First-principles data

formula; space group; method; result; experiment
Hf2PSe2; R-3m; DFT-r2SCAN; "electron phonon coupling lambda 0.46; three lowest branches share of lambda 54 %; superconducting temperature 0.65 K; superconducting temperature anisotropic 0.70 K; superconducting temperature by McMillan's formula 0.74 K; superconducting temperature by Allen and Dynes formula 0.75 K"; -
C16 copper dialuminide; -; DFT-r2SCAN; "electron phonon coupling lambda 0.41; three lowest branches share of lambda 28 %; superconducting temperature 0.43 K; superconducting temperature anisotropic 0.52 K; superconducting temperature by McMillan's formula 0.52 K; superconducting temperature by Allen and Dynes formula 0.53 K"; superconducting temperature = 1.02 K (Al2Cu type)
TiP-type zirconium monoarsenide; -; DFT-r2SCAN; "electron phonon coupling lambda 0.25; three lowest branches share of lambda 17 %; superconducting temperature 0.00 K; superconducting temperature anisotropic 0.00 K; Sommerfeld coefficient with phonon enhancement 2.1 mJ/(K² mol of formula units); states of both spins at Fermi level 0.36 per eV per atom"; -
Ti3TaN4; Pm-3m, cubic; PBEsol+SOC; "electron phonon coupling lambda 0.96; three lowest branches share of lambda 19 %; superconducting temperature 17 K; superconducting temperature anisotropic 18 K; superconducting temperature by McMillan's formula 18 K; superconducting temperature by Allen and Dynes formula 19 K"; -
YB2C2; P4/mbm, tetragonal; DFT-r2SCAN; "electron phonon coupling lambda 0.50; three lowest branches share of lambda 11 %; superconducting temperature 2.7 K; superconducting temperature anisotropic 2.8 K; superconducting temperature by McMillan's formula 3.2 K; superconducting temperature by Allen and Dynes formula 3.3 K"; electron–phonon coupling constant = 0.4 (polycrystal, by McMillan's formula, McMillan formula with Tc = 1.0 K), superconducting temperature = 1 K (by heat capacity, on a textured polycrystal)
SnNb3S6; P6322; PBEsol+SOC; "electron phonon coupling lambda 0.27; three lowest branches share of lambda 3 %; superconducting temperature 0.00 K; superconducting temperature anisotropic 0.00 K; Sommerfeld coefficient with phonon enhancement 8.8 mJ/(K² mol of formula units); states of both spins at Fermi level 0.29 per eV per atom"; -
Nb2CS MAX phase; -; DFT-r2SCAN; "electron phonon coupling lambda 0.93; three lowest branches share of lambda 30 %; superconducting temperature 11 K; superconducting temperature anisotropic 12 K; superconducting temperature by McMillan's formula 12 K; superconducting temperature by Allen and Dynes formula 13 K"; superconducting temperature = 5 K (C content x = 0.8-1)
Co (cobalt metal); Fm-3m, cubic; DFT-PBEsol; "electron phonon coupling lambda (carriers by spin, minority) 0.80; transport electron phonon coupling (carriers by spin, minority) 0.94"; -
A15 Mo3Os; Pm-3n; PBEsol+SOC; "electron phonon coupling lambda 1.34; three lowest branches share of lambda 29 %; superconducting temperature 16 K; superconducting temperature anisotropic 16 K; superconducting temperature by McMillan's formula 15 K; superconducting temperature by Allen and Dynes formula 17 K"; superconducting temperature = 12.7 K (A15, highest reported, composition may deviate from 3:1)
Cr3Si-type Nb3Si; -; DFT-r2SCAN; "electron phonon coupling lambda 1.69; three lowest branches share of lambda 19 %; superconducting temperature 25 K; superconducting temperature anisotropic 26 K; superconducting temperature by McMillan's formula 23 K; superconducting temperature by Allen and Dynes formula 26 K"; superconducting temperature = 18.2 K (A15)